First-principles data

Ba2CdPoO6 in Fm-3m, N substituting for O, 1 in 24 | PBEsol+D3(BJ) (remark: doubtful: it includes the strain energy of another functional's geometry) | substitution energy 4.43 eV
Y₆BiO₁₂ in R3̄, rhombohedral | r2SCAN shifted to the HSE06 gap | refractive index at long wavelengths 2.25 | electronic permittivity 5.07 | refractive index at 589 nm 2.15 | birefringence at long wavelengths 0.518 | birefringence at 589 nm 0.811 | onset of direct absorption at 1 per μm 1.52 eV
GeAsP in P21, electrons | r2SCAN + SOC (remark: The undoped crystal's own electrons and holes change the coefficient by 10 μV/K or more up to 10¹⁸ per cm³ at 900 K, and the second set's often at heavier doping and lower temperature too. Those values hang on the gap, and on giving electrons and holes the same relaxation time. r2SCAN usually makes a gap too narrow. HSE06 gives these bands a gap of 1.42 eV) | Seebeck coefficient at 900 K (doping 1e+18 per cm³) -592 μV/K | Seebeck coefficient at 900 K (doping 1e+19 per cm³) -408 μV/K | Seebeck coefficient at 900 K (doping 1e+20 per cm³) -221 μV/K | Seebeck coefficient at 900 K (doping 1e+21 per cm³) -97 μV/K
KCoF₆ in R3̄m, rhombohedral | r2SCAN+U | energy above hull 0.0 meV/atom | density 3.21 g/cm³
ilmenite-type ZnSnO₃, shear strain of +0.75% between the [112̄0] and [0001] directions | TASK | calculated band gap 3.07 eV [measured: unstrained ZnSnO3 (R-3): band gap 3.7 eV (powder, optical absorption)]
CaGa2As2O7 in R32 | HSE06 | calculated least direct gap 5.46 eV | calculated band gap with spin-orbit coupling 5.30 eV
Ni2P5O15 in P2/c | HSE06 | calculated band gap 0.00 eV
C₁₆H₁₈O₂ in Fdd2, orthorhombic | HSE06 | calculated band gap 4.30 eV
AgMgPdF₆ in C2/c, monoclinic | r2SCAN | mean spins with what they induce (Pd) 1 μB
Au₂PtIn in P4/mmm, tetragonal | r2SCAN | states at Fermi level with spin-orbit coupling 0.51 per eV per atom
CaGe(BO₃)₂ in R3̄, rhombohedral, electrons | r2SCAN + SOC | Seebeck coefficient at 900 K (doping 1e+18 per cm³) -704 μV/K | Seebeck coefficient at 900 K (doping 1e+19 per cm³) -506 μV/K | Seebeck coefficient at 900 K (doping 1e+20 per cm³) -309 μV/K | Seebeck coefficient at 900 K (doping 1e+21 per cm³) -121 μV/K
YMgAlSe₄ in Imma, orthorhombic, Mg_Y defect, Δμ at the growth limit of lowest defect ΔHf | r2SCAN+rVV10 with HSE06 band edges (remark: further charges may be stable) | formation energy with Fermi level at valence band top (charge 0) 0.81 eV | formation energy with Fermi level at valence band top (charge -1) 1.22 eV
bixbyite In2O3 in Ia-3, F on O's site next to Ge on In's site | HSE06 | binding energy (positive if they attract) (Fermi level at the host's own trapped hole's level) -0.23 eV | binding energy (positive if they attract) (Fermi level at mid-gap) -0.23 eV | binding energy (positive if they attract) (Fermi level at the conduction band's bottom) -0.23 eV | binding energy (positive if they attract) (between neutral defects) -0.23 eV
Bi2S2Se in R3m | MACE-MPA-0+D3(BJ) (machine-learned potential) | volume 26.3 Å³/atom
Hf2GeB2 in P63/mmc | r2SCAN | bulk modulus 182 GPa
Pb₂NpS₄ in Pbam, orthorhombic | r2SCAN+rVV10 | effective density of valence states at 300 K 9.9e+18 per cm³ | distance to the next valence band of its spin 0.23 eV | distance to the valence top of the other spin 0.36 eV